ordered Sc0.75Al0.25N (R-3m, no. 166) | r2SCAN | calculated minimum direct energy gap 1.913 eV
CaO6Ta2 (C2/m, no. 12) | DD-r2SCANH | calculated minimum direct energy gap 6.940 eV
zinc-blende AlAs (F-43m) | HSE06 | calculated minimum direct energy gap 2.887 eV [measured: smallest direct gap = 3.02 eV (298 K, at zone centre)]
Mg3N2 (P6_3/mmc, no. 194), -1.5% biaxial strain in the (0001) plane | HSE12 | calculated minimum direct energy gap 3.017 eV | ΔE vs. the undeformed cell 5.497 meV/atom | average in-plane stress (tensile positive) -4.888 GPa [measured: unstrained Mg3N2 (Ia-3): band gap = 2.8 eV]
O3TiZn (Cmc2_1, no. 36), +3% uniaxial strain along [010] | DD-RSH-CAM | calculated minimum direct energy gap 5.113 eV [measured: unstrained O3TiZn (R-3): band gap = 3.1 eV]
ordered Mg0.75Zn0.25O (Pmmm, no. 47), +2% biaxial strain in the (100) plane | rSCAN | calculated minimum direct energy gap 4.006 eV
C2H2BClF3N (P-1, no. 2), at 0.5 GPa | HSE06+D3(BJ) | calculated minimum direct energy gap 6.395 eV
La2O6SnSr (R3, no. 146), -1% biaxial strain in the (0001) plane | HSE06 | calculated minimum direct energy gap 5.554 eV | ΔE vs. the undeformed cell 2.544 meV/atom | average in-plane stress (tensile positive) -2.639 GPa
ordered Ba2PI0.5Br0.5 (P2/m, no. 10) | HSE06 | calculated minimum direct energy gap 1.930 eV
C2H4N2Te2 (P2_1/c, no. 14) | HSE06+D3 | calculated minimum direct energy gap 1.921 eV
KO2Tl (R-3m, no. 166) | QSGW | calculated minimum direct energy gap 3.092 eV
ordered Cd0.8Hg0.2Te (R3m, no. 160), +4.5% shear strain between [11-20] and [0001] | PBEsol | calculated minimum direct energy gap 0.158 eV [measured: unstrained Cd0.8Hg0.2Te (alloy, F-43m): band gap = 1.05 eV (300 K, optical transmission)]
Ti2SnO6 (Ima2) | LDA | calculated minimum direct energy gap 3.394 eV
BiFS (P3m1, no. 156) | LDA | calculated minimum direct energy gap 1.520 eV
Ba3O4Pt (I4/mmm, no. 139), +1% biaxial strain in the (001) plane, other dimensions held | r2SCAN | calculated minimum direct energy gap 2.197 eV
ordered AlSCl0.5Br0.5 (Cm, no. 8), +2.4% biaxial strain in the (010) plane | rVV10 | calculated minimum direct energy gap 3.168 eV